We ran r2SCAN+U on Mn₃O₅F (P1̄) and found that its volume is 10 Å3/atom.
When LaCeY₆Ag₄ (I4/mmm) is calculated with PBEsol, the volume is 26 Å3/atom.
We ran PBEsol on C40 vanadium disilicide and found that its volume is 12 Å3/atom. When it is measured, the volume is 12.82 Å³/atom (diffraction).
When hcp Cd (P63/mmc) is calculated with PBEsol, the volume is 21 Å3/atom. As measured, it has a volume of 21.59 Å³/atom (diffraction).
We ran r2SCAN on calcium pentafluoroaluminate (CaAlF₅) (P2₁2₁2₁) and found that its volume is 12 Å3/atom. Experimentally, CaAlF5 (C2/c) has a volume of 13.09 Å³/atom (diffraction).
We ran PBEsol on CsCuS (Cmcm) and found that its volume is 32 Å3/atom.
When MnPdSeS₃ (Cm) (uniaxial strain ∥ [010]: -0.8%) is calculated with SCAN+rVV10, the volume is 19 Å3/atom.
We ran r2SCAN on LaIrSi3 (I4mm) and found that its volume is 18 Å3/atom. In the lab, LaIrSi3 (I4mm) shows a volume of 17.99 Å³/atom (diffraction).
When Sc₃Zr₃TaN₈ (R3̄m) is calculated with r2SCAN, the volume is 12 Å3/atom.
We ran r2SCAN on Er₅P₄Se (R3̄m) and found that its volume is 22 Å3/atom.
When Ca₆PdBi₂ (P6̄2m) is calculated with PET-OMat-S (machine-learned potential), the volume is 32 Å3/atom.
When Ni₅ZnGa₂ (Cmmm) is calculated with r2SCAN, the volume is 11 Å3/atom.
When CuFeRh₂O₅ (Cmcm) is calculated with r2SCAN+U, the volume is 10 Å3/atom.
We ran r2SCAN on La₂GaAl₇ (P4̄m2) and found that its volume is 21 Å3/atom.
When La₅Ni₂Ga (I4/mcm) is calculated with r2SCAN, the volume is 27 Å3/atom.
We ran BEEF-vdW on hexalithium uranate (Li₆UO₆) (R3̄m) (uniaxial strain ∥ [11̄00]: +3%) and found that its volume is 12 Å3/atom. Measurements on unstrained Li6UO6 (R-3m) find a volume of 11.35 Å³/atom (diffraction).